Computed values

| Formula | Symmetry | System | experiment | Method | Remark | Result |
|---|---|---|---|---|---|---|
| BO₈P₂RbZn | P-1, no. 2 | holes | - | r²SCAN+SOC | The holes are so heavy that they may hop rather than move in bands, which the calculation assumes | S at carrier concentration 1e+18 cm⁻³ and T = 900 K 880 uV/K; S at carrier concentration 1e+19 cm⁻³ and T = 900 K 681 uV/K; S at carrier concentration 1e+20 cm⁻³ and T = 900 K 483 uV/K; S at carrier concentration 1e+21 cm⁻³ and T = 900 K 285 uV/K |
| kyanite (Al₂O₅Si) | - | Mg at the Al position, 2i, frac. coords. 0.45 0.7 0.7, growth conditions minimizing the defect's E_form | - | r²SCAN with HSE06 band edges | further charges may be stable | formation energy with the Fermi level at midgap -0.51 eV |
| GeMnS₃ | P-1, no. 2 | - | - | r²SCAN+rVV10 | - | formation energy per atom -0.64 eV atom⁻¹ |
| P₂Pb₂Se₆ | P2₁/c, no. 14 | - | - | r²SCAN+rVV10 shifted to the HSE06 gap | - | calculated E_onset − Eg 0.26 eV; direct-transition absorption onset at α = 10 × 10⁴ cm⁻¹ 2.84 eV; direct optical absorption coefficient α at λ = 589 nm 0.00 per μm; limiting efficiency of a 0.5-micrometre-thick solar cell based on the direct absorption spectrum 10.4 % |
| Mg3VO4 | I4/mmm | temperature: 300 | - | Boltzmann equation in r²SCAN+U | - | mean relative phonon linewidth at room temperature (BTE, r2SCAN+U) 0.66 %; proportion of κ_lat due to intermode phonon tunnelling at room temperature (Boltzmann transport, r²SCAN+U) 1.25 % |
| AuK₃O₂Rb₂Te | P-4m2, no. 115 | - | - | DFT-PBEsol | - | atomic volume 30.8 Å³ per atom |
| Mn6CoRu | Cmmm | - | - | r²SCAN+DMFT at 600 K with a fixed double counting | - | magnetic-ion contribution to the states at the poorer edge of the DMFT gap (0 if there is no gap or a wide band sets it) 0.00 %; average long-lived magnetic moment of the Mn atoms from DMFT 2.85 μ_B |
| Sr2TiSnO6 | I4/m | - | - | PBEsol+U+D3(BJ)-ATM | - | low-frequency dielectric constant 26.5 |
| Al₇S₁₀ | R32, no. 155 | electrons | - | r²SCAN+SOC | - | S at carrier concentration 1e+18 cm⁻³ and T = 300 K -563 uV/K; S at carrier concentration 1e+19 cm⁻³ and T = 300 K -366 uV/K; S at carrier concentration 1e+20 cm⁻³ and T = 300 K -181 uV/K; S at carrier concentration 1e+21 cm⁻³ and T = 300 K -30 uV/K |
| O₈SnSr₆ | Fm-3m, no. 225 | - | - | r²SCAN shifted to the HSE06 gap | - | direct-transition absorption onset at α = 10 × 10⁴ cm⁻¹ 5.64 eV; direct optical absorption coefficient α at λ = 589 nm 0.00 per μm; limiting efficiency of a 0.5-micrometre-thick solar cell based on the direct absorption spectrum 0.0 % |
| 1L bismuth oxybromide contacted by titanium nitride (100) | - | - | - | r²SCAN+rVV10 | - | unrelaxed work of separation W_sep 0.556 J/m^2; monolayer–substrate separation 3.07 Å; work function Φ of the contact 2.81 eV; vacuum-level shift ΔE_vac upon sheet adsorption 1.30 eV |
| N₄Ti₃W | Pm-3m, no. 221 | - | - | DFT-r2SCAN | - | ε2^inter(0.5 eV) 49; ε2^inter(0.75 eV) 26; ε2^inter(1 eV) 15; ε2^inter(1.25 eV) 12; ε2^inter(1.5 eV) 7.7; ε2^inter(2 eV) 3.0 |
| Al₃Ga₃PSb₅ | Pmm2, no. 25 | Te at the Sb position (site 4 of 5), 1 out of 10 | - | mBEEF | doubtful: it includes the strain energy of another functional's geometry | energy of substitution 0.47 eV |
| AlAs₄In₄P | I-4m2, no. 119 | - | - | DFT-PBEsol | without LO-TO splitting | top zone-centre optical mode 344 cm⁻¹ |
| F₅ORb₂Sb | I4mm, no. 107 | - | - | DFT-r2SCAN | - | electron DOS effective mass 0.76 mₑ; effective conduction band density of states (300 K) 1.7e+19 per cm³; energy distance from the lowest conduction band to the next 3.67 eV; effective mass of holes 6.6 mₑ; mdh* 19 mₑ; hole effective density of states (Nv) at room temperature 2.1e+21 per cm³ |
| Ge-for-Ga substitution at the NiAl/GaAs interface, NiAl(001) ∥ GaAs(001) | - | 1.56×10¹⁴ atoms/cm² | - | DFT-HSE06 | the reference site may not be converged; an idealized interface; the same calculation in r2SCAN failed its lab check on Si and Ge | segregation energy from bulk GaAs -0.78 eV |
| Fr2ScInCl6 | Fm-3m | (110) surface, 11.6 Å film | - | DFT-PBEsol | - | surface energy per unit area 0.14 J/m^2 |
| Ag₂CuPd₃ | P-3m1, no. 164 | - | - | DFT-r2SCAN | - | K0 151 GPa |
| Ca₂Pt₃Si₅ | Ibam, no. 72 | - | - | DFT-r2SCAN | - | ε2^inter(3 eV) 11; ε2^inter(5 eV) 8.2 |
| bcc lithium(100)/bcc radium(100) interface | - | - | - | r²SCAN+rVV10 | - | separation work 0.600 J/m^2; d_min (film–substrate) 3.43 Å; work function difference (film minus the substrate) 0.744 eV |
| Bi₄GeTe₇ | P-3m1, no. 164 | -2.4% strain along [11-20], no Poisson relaxation | unstrained Bi4GeTe7 (P-3m1): band gap = 0.22 eV (0 K) | GW (G0W0 from PBEsol) | - | calculated direct band gap 0.724 eV |
| MgSb₄Y₂ | P-4m2, no. 115 | - | - | r²SCAN+rVV10 | - | K0 60 GPa |
| Ac2AsH2Cl | P-3m1 | - | - | DFT-r2SCAN | - | electric field gradient Vzz at H -0.30 ×10²¹ V/m²; EFG asymmetry (H) 0.00; H quadrupolar coupling constant CQ (absolute value) 0.020 MHz; position of the highest-frequency peak in the hydrogen NQR spectrum 0.015 MHz; electric field gradient Vzz at Cl 1.24 ×10²¹ V/m²; EFG asymmetry (Cl) 0.00 |
| orthorhombic cobalt monoboride (110)/perovskite yttrium scandate (001) interface | - | - | - | r²SCAN+rVV10 | this method failed a lab check: work of separation | separation work 2.44 J/m^2 |
| S₃Sb₂ | P-1, no. 2 | S on the Sb site, 2i site at (0.06, 0.14, 0.15) | - | r²SCAN+rVV10 with HSE06 band edges | further charges may be stable | zero-phonon line (ZPL) for electron capture at q = +1 1.23 eV; relaxation energy for electron capture in charge state +1 0.82 eV; average phonon energy for electron capture in charge state +1 17 meV; lower bound on the Huang–Rhys factor S for electron capture in charge state +1 48.2; classical nonradiative multiphonon (NMP) barrier for electron capture in charge state +1 0.05 eV |
| GaKS₄Si | I-4, no. 82 | - | - | DFT-PBEsol | - | lowest ω_opt(Γ) (< 0 if imaginary) 73.81 cm⁻¹; orientationally averaged electronic relative permittivity εr,∞ 4.784; static refractive index n(0) averaged over directions 2.187; birefringence Δn (ne − no) -0.058 |
| Cs₃Er₂PuS₆ | C2/m, no. 12 | - | - | r²SCAN+rVV10 | - | nearest-neighbour bond length d(Er–S) 2.74 Å; nearest-neighbour bond length d(Pu–S) 2.81 Å; nearest-neighbour bond length d(Cs–S) 3.42 Å |
| CuNpO₆Pb₂ | C2/m, no. 12 | - | - | DFT-r2SCAN | - | atomic volume 14.2 Å³ per atom |
| 4H-Cu | P63/mmc | - | Cu (Fm-3m): volume = 11.60 Å³/atom (diffraction) | DFT-r2SCAN | - | atomic volume 11.4 Å³ per atom |
| IrK₂Li₃O₆ | C2/m, no. 12 | - | - | DFT-r2SCAN | - | spin-orbit-corrected cohesive energy E_coh 3.97 eV atom⁻¹ |
| Cu₃P₂Rb₃ | R-3m, no. 166 | - | - | r²SCAN+SOC | - | r2SCAN gap with SOC 1.59 eV |
| AsMn₃ | Cmcm, no. 63 | - | - | DFT-r2SCAN | - | formation energy per atom -0.28 eV atom⁻¹ |